Crystal, Space group, System, Functional, Remark, Result, expt.
magnesium orthogermanate, Fd-3m, -, HSE06, -, theoretical minimum vertical band gap 5.253 eV, "Mg2GeO4 (spinel, Fd-3m): optical gap 5.1 eV (film, spectroscopic ellipsometry)"
Ti3RuCN3, P4mm, on the lattice of Ti3NbCN3, optB88-vdW, -, "near-Fermi-level density of states (DOS, window half-width ≈ 0.2 eV) 0.464 states/eV per atom", -
LuSBr, Pmmn, -, r2SCAN and r2SCAN+rVV10, -, static εr 9.6, -
MnKCs2F6, I4/mmm, -, r2SCAN+U and HSE06, -, electronic dielectric constant 2.25; ionic dielectric constant ε_ion 4.63; index of refraction (n) 1.50; birefringence Δn 0.030; normal-incidence reflectance below the band gap 0.040; electronic polarizability 12.9 Å³ per formula unit, -
Heusler InAg2Gd, -, -, r2SCAN, -, wavelength at the reflectance minimum 450 nm; reflectance R(λ_dip) 43 %, -
tetragonal dimanganese boride, -, -, PBEsol, -, spin moment at the Mn site 0.56 μB, -
amorphous Al28.57Mg14.29O57.14 (at.%), -, "Sb on the Al site (SbAl), ⟨…⟩ over sites", HSE06, this method missed its lab check; a learned potential made the glass; only 1 of 6 sites gave a value, "unrelaxed charge transition level from E_VBM, 0 → -1 in the 0 geometry 6.16 eV; vertical (Franck–Condon) 0 → -1 transition level below the CBM -0.81 eV", -
Rh3Zr2Si4, Cmce, -, r2SCAN, -, average Bader volume per Zr atom 13.7 Å3; average Bader volume per Rh atom 18.1 Å3; average Bader volume per Si atom 13.3 Å3, -
barium zinc orthosilicate, P6_3, -, a fit to the RPA's screening (on r2SCAN's bands), -, inverse screening length 1.36 Å⁻¹, -
Ga3AlN2As2, Fmm2, -, HSE06, -, theoretical bandgap energy 0.00 eV, -
Pt8Cu3Ag, P-4m2, -, HSE06, doubtful, "near-Fermi-level density of states (DOS, window half-width ≈ 0.4 eV) 0.263 states/eV per atom", -
TiVN, P4/mmm, -, PET-OMat-S (machine-learned potential), -, minimum optical phonon frequency ω_min at the Γ point (imaginary modes negative) 182.9 cm⁻¹, -
Li2AuInCl6, R3, -, DD-r2SCANH, -, theoretical bandgap energy 4.70 eV, -
LiH2OCl, Pmma, "Se on the Cl site (SeCl), substitution level 1/8", DSH, -, theoretical energy gap between occupied and unoccupied states 4.058 eV; total magnetization of the cell 1 μB; maximum local spin moment 0.486 μB, -
ordered Mg0.4Zn0.6Se0.2S0.8, I-4m2, -, GW (G0W0@r2SCAN), -, theoretical Eg^dir 4.03 eV; renormalisation factor Z at the valence-band maximum 0.78; Z_CBM 0.82; theoretical band gap in the presence of spin-orbit coupling 4.00 eV; theoretical min. direct gap (incl. SOC) 4.00 eV, -
MgNa6Br6Cl2, Fm-3m, -, r2SCAN+rVV10, -, conduction-band density-of-states effective mass 0.35 m₀; effective conduction band density of states (300 K) 5.1e+18 per cm³; spacing of the two lowest CBs 1.12 eV; hole effective mass 2.9 m₀; density of states effective mass of holes 7.9 m₀; valence-band effective DOS at 300 K 5.6e+20 per cm³, -
Sr2CaNi9, R-3m, -, r2SCAN, -, density of states at the Fermi level 0.70 per eV per atom, -
"a-ZrO2 with a crystalline Pt3Ru overlayer, interfacial oxygen 4.5 nm⁻²", -, -, r2SCAN, a learned potential made the glass; this method failed its lab check, eWF 5.641 eV, -
Al5B3, P2_1/m, spin-restricted, r2SCAN, -, formation energy from the elements -0.03 eV per atom, -
ZnLi2H4, Pnma, -, r2SCAN with spin–orbit coupling, -, valence-band spin splitting Δv 0.00 meV; linear spin-splitting coefficient for holes 0.00 eV Å; CB spin splitting 0.00 meV; linear spin-splitting coefficient of the conduction band 0.00 eV Å, -
NbBa3KO6, R-3c, at 300 kelvin, r2SCAN, -, phonon frequency at 50% of cumulative κ_lat (grain size 100 nm) 55 cm⁻¹; phonon frequency at 90% of cumulative κ_lat (grain size 100 nm) 229 cm⁻¹, -
copper metaborate, C2/c, -, MS-B86bl, not the ground state, cell volume per atom 8.4 Å³ per atom, CuB2O4 (I-42d): volume 8.82 Å³/atom (diffraction)
rhombohedral NiTiO3 (0001)/trigonal SrMg2As2 (0001) heterojunction, -, -, r2SCAN+rVV10 with HSE06 band edges, -, valence band offset ΔEv (positive if lower in SrMg2As2) -2.71 eV; conduction band offset ΔEc (positive if lower in SrMg2As2) -0.407 eV, -
CdZn4Te4S, Imm2, -, r2SCAN+rVV10, -, bulk modulus B0 54 GPa, -
SnRb4O4, P-1, p-type carriers, HSE06 with spin–orbit coupling, "The holes are so heavy that they may hop rather than move in bands, which the calculation assumes", Seebeck coefficient at 600 K and a carrier concentration of 1e+18 cm⁻³ 788 μV/K; Seebeck coefficient at 600 K and a carrier concentration of 1e+19 cm⁻³ 589 μV/K; Seebeck coefficient at 600 K and a carrier concentration of 1e+20 cm⁻³ 392 μV/K; Seebeck coefficient at 600 K and a carrier concentration of 1e+21 cm⁻³ 198 μV/K, -
inverse perovskite InTm3N, -, -, r2SCAN, -, shear modulus G 77.5 GPa; E-modulus 185 GPa; Poisson coefficient 0.20; ρ 10.2 g cm⁻³; bulk modulus of elasticity 101 GPa; elastic anisotropy (universal index) 0.01, -
GaFeMg, I4mm, -, HISS, not the ground state; doubtful: it relaxed to a cell whose proportions differ from the given one's by over 8%, bulk modulus B0 55 GPa, -
MgTiW(PO4)3, Cc, -, r2SCAN+U, -, elastic modulus c46 -5.3 GPa, -
TaInTl2Cl8, P2/m, -, r2SCAN+rVV10, -, formation energy from the elements -1.35 eV per atom, -
SrBa2Si2, P4/mbm, -, r2SCAN, -, energy above the convex hull 79 meV/atom; cohesive energy (E_coh) 3.46 eV per atom; ρ 3.93 g cm⁻³, -
SnHgCu2Te2Se2, C2, -, r2SCAN+rVV10, -, principal EFG component Vzz at the Cu site -1.39 ×10²¹ V/m²; asymmetry parameter η of the Cu EFG tensor 0.43; absolute value of the nuclear quadrupole coupling constant of copper 7.37 MHz; highest ν_NQR(Cu) 3.80 MHz; principal EFG component Vzz at the Sn site -2.71 ×10²¹ V/m²; asymmetry parameter η of the Sn EFG tensor 0.04, -
Sn2AuAgSe4, Fmm2, -, r2SCAN+rVV10, -, real permittivity ε′ at 633 nm 5.7; ε2 at 633 nm 4.6, -